First-principles data

C6H6S6 [P2_1/c], pressurized to 3 GPa by HISS -> effective mass of electrons 1.26 m0
LaNiAs [I41md] by r2SCAN -> ωp 1.84 eV, root-mean-square Fermi velocity 2.16 ×10⁵ m/s, ρ0λ product 34.7 ×10⁻¹⁶ Ω m², lowest free-carrier plasma energy 1.35 eV, max. plasma freq. 2.04 eV, product of resistivity and electron mean free path along the most favourable axis 27.9 ×10⁻¹⁶ Ω m²
Cs4SrGe3Se9 [R3] by r²SCAN+rVV10 -> E_f -1.12 eV atom⁻¹
FeAu5 [P-62m] by r2SCAN -> (ρλ)_max (worst transport axis) 12.9 ×10⁻¹⁶ Ω m², transport spin polarisation 57 %
LaMgPd2P2 [P-3m1] by r2SCAN -> shear modulus G 29.6 GPa, tensile modulus 80.6 GPa, Poisson ratio 0.36, crystal density 6.57 g cm⁻³, bulk modulus B 81.7 GPa, universal anisotropic index 4.8
Sc4MgGa5 [P4/mmm], neutral Sc vacancy, site 2g at 0 0 0.4, Sc-rich by r2SCAN -> ΔEf 1.02 eV
Ca2O(SO4) [C2/m] by r²SCAN shifted to the HSE06 gap -> RI at 589 nm (almost normal to the bc plane) 1.68, n(589 nm) at 3° from c 1.69, nb(589 nm) 1.69
Ca2La2MgTi3O12 [P1] by r2SCAN -> E_f -3.49 eV atom⁻¹
AuIn5S8 [F-43m] by r2SCAN -> mean force-constant self-term for Au 31 N/m, mean force-constant self-term for In 122 N/m, mean force-constant self-term for S 120 N/m
Cd3BeO4 [Pmn2_1] by r²SCAN+SOC (remark: The undoped crystal's own electrons and holes change the coefficient by 10 μV/K or more up to 10¹⁹ per cm³ at 900 K, and the second set's often at heavier doping and lower temperature too. Those values, of which some even have their sign reversed, hang on the gap, and on giving electrons and holes the same relaxation time. r2SCAN usually makes a gap too narrow. HSE06 gives these bands a gap of 1.84 eV) -> σaa/τ at zero doping and T = 600 K 0.0016 ×10¹⁸ per Ω m s, σaa/τ at zero doping and T = 900 K 0.054 ×10¹⁸ per Ω m s, intrinsic b-axis conductivity per unit relaxation time (σb/τ) at T = 600 K 0.0015 ×10¹⁸ per Ω m s, intrinsic b-axis conductivity per unit relaxation time (σb/τ) at T = 900 K 0.051 ×10¹⁸ per Ω m s, undoped electrical conductivity over relaxation time along the c axis at 600 K 0.0014 ×10¹⁸ per Ω m s, undoped electrical conductivity over relaxation time along the c axis at 900 K 0.049 ×10¹⁸ per Ω m s
CaCuAsO4 [Imma] by r2SCAN -> E_f -1.81 eV atom⁻¹
Cu2(AsO4)Cl [P21/m] by HSE06 -> calculated minimum direct band gap 3.30 eV
BaLu2Hf4S12 [C2/m] by r²SCAN+rVV10 -> crystal density 5.51 g cm⁻³, energy above the convex hull of competing phases 18 meV per atom, atomisation energy per atom 5.98 eV atom⁻¹
BaPdCuGa [R3m], -3% biaxial strain in the (0001) plane by HSE06 (remark: doubtful) -> ΔE vs. the undeformed cell 21.13 meV per atom
La2Ir3Ge5 [Ibam] by r2SCAN -> total DOS at the Fermi energy calculated with SOC 0.35 per eV per atom
La2Pd3PtSn4 [P-4m2] by r2SCAN -> absorptive part of the interband relative permittivity at 0.5 eV 57, absorptive part of the interband relative permittivity at 0.75 eV 33, absorptive part of the interband relative permittivity at 1 eV 22, absorptive part of the interband relative permittivity at 1.25 eV 18, absorptive part of the interband relative permittivity at 1.5 eV 16, absorptive part of the interband relative permittivity at 2 eV 13
MgScGaCl6 [P-31c] by r²SCAN+rVV10 -> distance to the convex hull 49 meV per atom, atomisation energy per atom 3.90 eV atom⁻¹, crystal density 2.54 g cm⁻³
Mg2ZrRh4Ga [P4/mmm] by r2SCAN -> calculated band-gap energy 0.00 eV
EuZn2Sn2 [P2_1/m] by r2SCAN -> nearest-neighbour Zn–Sn distance 2.59 Å, nearest-neighbour Eu–Zn distance 3.41 Å
sinhalite (MgAlBO4) by a hybrid's calculation of manganese's light (HSE06 ΔSCF on r²SCAN+U's structure, scaled to measurement) -> Mn²⁺ emission energy 1.84 eV
ThB2O5 [C2/c] by r2SCAN -> shear modulus G 37.5 GPa, tensile modulus 96.7 GPa, Poisson ratio 0.29, crystal density 5.45 g cm⁻³, bulk modulus B 63.5 GPa, universal anisotropic index 6.4 [experiment: ThB2O5 (monoclinic, C2/m): density 5.53 g/cm³]
RaI4(100) slab [P-1], 11.6 Å thick by r2SCAN -> VBM depth below vacuum 6.00 eV
MoP2 [Cmc2_1] by r2SCAN -> one-dimensional r.m.s. amplitude of vibration of molybdenum atoms at 0 K 0.029 Å, one-dimensional r.m.s. amplitude of vibration of phosphorus atoms at 0 K 0.043 Å
ScSCl [Pmmn], isolated sheet, 1L by rev-vdW-DF2 -> cleaving energy 0.23 J m⁻²